Computed values

r²SCAN gives CuSbCl4 in I41/a a D_calc of 4.02 g/cm³ and a cohesive energy of 2.73 eV/atom.

r2SCAN+U gives K2NiPdF6 in C2/m a volume per atom of 14.3 A^3/atom.

r²SCAN predicts that CaSiN2 in P41212 has a formation energy of -1.42 eV/atom.

PW91 predicts that B2 RhAl in Pm-3m has a calculated band gap of 0.00 eV.

r2SCAN with the coupling to phonons gives Zr4Tc3Pt in Im-3m an electronic specific heat coefficient γ calculated with r2SCAN of 9.97 mJ/(mol K²).

HSE06@PBE predicts that LuYAl2O6 in P4/mmm has a calculated band gap of 4.76 eV.

GW (G0W0@PBEsol) gives zincblende AlAs ((111) in-plane biaxial strain of +2%) a calculated direct gap E_g,dir of 2.450 eV. Experiment gives unstrained AlAs (F-43m) a smallest direct gap of 3.13 eV.

the Bethe-Salpeter equation (on r2SCAN's bands) predicts that N3O5F in P1 has a BSE binding energy of the lowest singlet exciton of 3.830 eV, a splitting between the lowest singlet and the lowest bright exciton of 2123 meV, a total oscillator strength of the first bright excitonic transition of 0.13 per nm³, an oscillator strength f of the lowest-energy bright exciton, maximized over light polarization of 0.4 per nm³ and a lowest-exciton singlet-triplet energy gap ΔE_ST of 878.1 meV.

r²SCAN gives KPt4As2 in R-3m a D_calc of 11.46 g/cm³, a cohesive energy of 4.53 eV/atom and an electronic density of states at the Fermi level N(E_F) of 0.58 per eV per atom.

r2SCAN+rVV10 gives CsSnBr3 in Cmcm a volume per atom of 36.2 A^3/atom.

PBEsol gives AgZnN in F-43m a volume per atom of 13.1 A^3/atom.

r2SCAN+U predicts that Ni2SiO4 in P-3 has a formation energy of -1.95 eV/atom. Measurements on Ni2SiO4 (olivine, Pnma) find a formation enthalpy of -1397 kJ/mol, or -2.068 eV/atom (298.15 K, combined solution calorimetry and phase equilibria).